Compound	Space group	System	observed	Theory	Remark	Result
LiCuSn2Cl6	R3	-	-	r2SCAN+rVV10	-	energy above hull 53 meV/atom; cohesive energy 3.29 eV/atom; density 3.55 g/cm³; formation energy with spin-orbit coupling -1.231 eV/atom
CuNb(PO4)2	P2_1/m	at 300 K	-	r²SCAN	-	frequency below which heat is carried (50%) 54 cm-1; frequency below which heat is carried (90%) 198 cm-1
Zn2TeSe	I-42d	substitutional Li on the Zn site	-	HSE	-	transition level above valence band (0/-1) 0.06 eV; transition level below conduction band (0/-1) 2.23 eV
Y6PtP2Se3	C2/m	-	-	r²SCAN	-	absorption of a small sphere in water (400 to 700 nm) 13 μm²/μm³; absorption of a small sphere in water (700 to 1350 nm) 17 μm²/μm³
Ba2Au7In	P-4m2	-	-	r²SCAN	-	mean Bader basin volume (Ba) 26.1 Å³; mean Bader basin volume (Au) 24.8 Å³; mean Bader basin volume (In) 21.6 Å³
HfO2(110) [Pca2_1] with a Mg(10-11) [P6_3/mmc] overlayer	-	-	-	r2SCAN+rVV10 with HSE06 band edges	this method failed a lab check: a barrier's change between two metals on one substrate	electron barrier 1.62 eV; hole barrier 4.42 eV
Ca2InAl	Fm-3m	-	-	r²SCAN	-	mean Bader basin volume (Ca) 15.3 Å³; mean Bader basin volume (In) 40.0 Å³; mean Bader basin volume (Al) 37.2 Å³
WMnFeZn	F-43m	-	-	OFR2	-	magnetic moment 0.22 μB/atom
Sb8Se3S9	P-1	Te on Sb's site, site 2i at 0.05 0.47 0.35, in the growth that favours it most	-	r2SCAN+rVV10 with HSE06 band edges	-	formation energy with Fermi level at valence band top (charge +1) -0.40 eV; formation energy with Fermi level at valence band top (charge 0) 0.94 eV; formation energy with Fermi level at valence band top (charge -1) 1.50 eV
Zn5In2S8	I-4m2	-	Zn5In2S8 (P3m1): band gap 2.88 eV (powder, diffuse reflectance)	HSE	-	calculated least direct gap 2.63 eV; calculated band gap with spin-orbit coupling 2.62 eV
phenacite (beryllium orthosilicate)	-	-	formation enthalpy -2149.3 kJ/mol (phenacite, 298 K)	BEEF-vdW	-	formation energy -2.78 eV/atom
CuGeAsS	R3m	-	-	r²SCAN	-	vibrational free energy (50 K) 35 meV/atom; vibrational free energy (100 K) 31 meV/atom; vibrational free energy (200 K) 13 meV/atom; vibrational free energy (298 K) -15 meV/atom; vibrational free energy (600 K) -143 meV/atom; vibrational free energy (1000 K) -373 meV/atom
C18H16F4N2	P-1	-	-	r2SCAN+rVV10	-	electrons per atom (filled shells, C 2p) 2.8; band centre from the valence band top (filled shells, C 2p) -4.80 eV; electrons per atom (filled shells, H 1s) 0.7; band centre from the valence band top (filled shells, H 1s) -5.14 eV; electrons per atom (filled shells, N 2p) 3.5; band centre from the valence band top (filled shells, N 2p) -2.74 eV
Nb6MnGa2	P-62m	-	-	r²SCAN	-	bulk modulus 166 GPa
Sr5Cu2O8	I4/mmm	(101) surface plane, outermost layer a half-occupied layer of O, subsurface 2 Sr, from the bulk band edges	-	HSE	-	surface ionization energy 5.83 eV
SiAs4S8	I-4	-	-	DD-r2SCANH with spin-orbit coupling	-	calculated band gap 3.52 eV
BaAgNpO5	C2/c	-	-	r²SCAN	-	energy above hull 97 meV/atom; cohesive energy 5.34 eV/atom; density 6.57 g/cm³; formation energy with spin-orbit coupling -2.448 eV/atom
La8GeAs3Se4	R-3m	-	-	r²SCAN	-	plasma energy 3.7 eV; root mean square Fermi speed 0.68 ×10⁶ m/s; coupling weighted logarithmic mean phonon energy 15 meV; coupling weighted root mean square phonon energy 16 meV; lambda times mean square phonon energy 58 meV²; phonon energy below which half of lambda lies 16 meV
NpSeBr9	P2_1/m	-	-	r2SCAN+rVV10	-	calculated least direct gap 0.84 eV
La4YAg5	P4/mmm	-	-	r²SCAN	-	elastic constant (C11) 74.2 GPa; elastic constant (C12) 46.1 GPa; elastic constant (C13) 49.2 GPa; elastic constant (C33) 81.1 GPa; elastic constant (C44) 23.1 GPa; elastic constant (C66) 25.5 GPa
Eu3Ga2As4	C2/c	-	-	r2SCAN+rVV10	-	field gradient Vzz (Ga) -1.25 ×10²¹ V/m²; field gradient's asymmetry (Ga) 0.90; quadrupole coupling size (Ga) 5.18 MHz; highest NQR line (Ga) 2.91 MHz
CoPt	Pmma	-	CoPt (L1_0, P4/mmm): saturation moment per atom 0.95 μB (sample only partially ordered, neutron diffraction)	OFR2	not the ground state	magnetic moment 0.00 μB/atom
C2H6TeSBr4	P-1	-	-	r2SCAN+rVV10	-	distance to the next valence band 0.01 eV
Ca3Zn2In	Cmmm	-	-	r²SCAN	-	elastic constant (C11) 76.3 GPa; elastic constant (C12) 4.8 GPa; elastic constant (C13) 29.7 GPa; elastic constant (C22) 78.2 GPa; elastic constant (C23) 27.2 GPa; elastic constant (C33) 54.8 GPa
Ti2TaIr	P4_2/mmc	-	-	r²SCAN	-	plasma frequency 3.90 eV; rms Fermi velocity 3.71 ×10⁵ m/s; resistivity times mean free path 12.6 ×10⁻¹⁶ Ω m²; lowest plasma frequency 3.72 eV; highest plasma frequency 3.99 eV; resistivity times mean free path along best axis 12.1 ×10⁻¹⁶ Ω m²
WMn2Ge	P4/mmm	+1.5% biaxial strain in the (001) plane	-	SevenNet-0 (machine-learned potential)	doubtful: it relaxed to a cell whose proportions differ from the given one's by over 8%	energy relative to the unstrained cell 2.568 meV/atom; mean in-plane stress, positive in tension 2.077 GPa
LaPtGe2As	I4mm	-	-	r²SCAN	without LO-TO splitting	highest zone-center phonon 219 cm-1
cuprous nitride	Pm-3m	+1.5% uniaxial strain along [111]	Cu3N (cubic anti-ReO3, Pm-3m): highest zone-centre phonon 629.1 cm⁻¹ (film, FTIR reflectivity and transmissivity)	GGA-PBEsol	without LO-TO splitting	highest zone-center phonon 682 cm-1
C18H10Cl2O2	P-1	-	-	r2SCAN+rVV10	-	energy above hull 294 meV/atom; cohesive energy 5.38 eV/atom; density 1.62 g/cm³
Tl3ErI6	C2	-	-	r2SCAN+rVV10	-	volume 43.9 Å³/atom
Rb2AgCuF8	Immm	-	-	HSE	-	calculated least direct gap 3.85 eV; calculated band gap with spin-orbit coupling 3.83 eV
Ni2Fe10O15(SeO3)2	P321	-	-	r2SCAN+U+rVV10	-	volume 10.9 Å³/atom